Calculated properties

Compound, Symmetry, Case, Functional, Remark, Highest Γ-point phonon frequency [cm-1], measured
Ta2W3Ru4, P-3m1, -, PBEsol, without LO-TO splitting, 193, -
LiSn2I5, C2, uniaxial strain ε = +2% along [100], r2SCAN, without LO-TO splitting, 207, -
CaPdAg4, F-43m, +1% biaxial strain in the (111) plane, SevenNet-l3i5 (machine-learned potential), without LO-TO splitting, 231, -
W2S3Te, P3m1, -2% uniaxial strain along [11-20], rVV10, without LO-TO splitting, 404, -
V4AlSn, I422, -, MACE-MPA-0 (machine-learned potential), without LO-TO splitting, 360, -
Ti2AlN MAX phase, -, uniaxial strain ε = -1% along [1-100], r2SCAN, without LO-TO splitting, 613, -
zirconium tribromide, P63/mcm, -, r²SCAN+rVV10, has imaginary modes; without LO-TO splitting, 241, -
Ba3PtAu2As3, R32, -, PET-OMat-S (machine-learned potential), without LO-TO splitting, 193, -
K2MgSnSe4, I-4, -, r2SCAN, without LO-TO splitting, 302, -
CaSnSe2, R-3m, -, LDA, without LO-TO splitting, 210, -
MoPd4, R-3m, -0.75% biaxial strain parallel to (0001), r2SCAN, without LO-TO splitting, 240, -
LaAgNiZn, R3m, -, PBEsol, without LO-TO splitting, 202, -
cesium antimony bromide, P-3m1, -, r²SCAN+rVV10, without LO-TO splitting, 210, "highest zone-centre phonon = 210 cm⁻¹ (layered vacancy-ordered perovskite, powder, 300 K, Raman spectroscopy)"
Mg3BeN2O, P4/mmm, -, PET-OMAD-S (machine-learned potential), without LO-TO splitting, 1259, -
NbCo4Ag5, P4/mmm, -, PET-OMat-S (machine-learned potential), without LO-TO splitting, 211, -
V2TaSn, Cmcm, at the lattice parameters of Ti2TaSn, MACE-MPA-0 (machine-learned potential), without LO-TO splitting, 210, -
Sc2Ni2S7, Fd-3m, -, PET-OMAD-S (machine-learned potential), without LO-TO splitting, 376, -
AlRuO4, P21/c, -, PBEsol+U, without LO-TO splitting, 786, -
BaSrMgLaTe4, P2/m, -, PET-OMat-S (machine-learned potential), without LO-TO splitting, 166, -
titanium, P6/mmm, "uniaxial [0001] strain of +1.5%, laterally clamped", LDA, without LO-TO splitting, 214, -
Ag3Bi, Pmmn, on the lattice of Ag3Sb, PBEsol, without LO-TO splitting, 154, -
SrAlGeH, P3m1, -, r2SCAN, without LO-TO splitting, 1303, "highest zone-centre phonon = 1250 cm⁻¹ (powder, infrared and inelastic neutron scattering)"
NiAuAgIn2, P3m1, -, r2SCAN, without LO-TO splitting, 194, -
Ag3CuIn2, Pm, +0.75% shear strain between [001] and [010], PET-OMat-S (machine-learned potential), without LO-TO splitting, 162, -
RuCu7, Fm-3m, -, PET-OMat-S (machine-learned potential), without LO-TO splitting, 263, -
BaCa2MgSi2O8, P-3, -, r2SCAN, without LO-TO splitting, 1005, -
YInO2S, P4mm, -, PET-OMAD-S (machine-learned potential), without LO-TO splitting, 547, -
NbAsP, C2/m, +1.2% shear strain between [001] and [010], SevenNet-0 (machine-learned potential), without LO-TO splitting, 286, -
CaIn2Bi2, P63/mmc, -, MACE-MPA-0 (machine-learned potential), without LO-TO splitting, 156, -
Na3AuO2, P42/mnm, -, r2SCAN, without LO-TO splitting, 609, -
spinel cadmium indate, Fd-3m, -, HSE06, without LO-TO splitting, 611, -
MgZnO2, R-3m, -, LDA+U, without LO-TO splitting, 568, -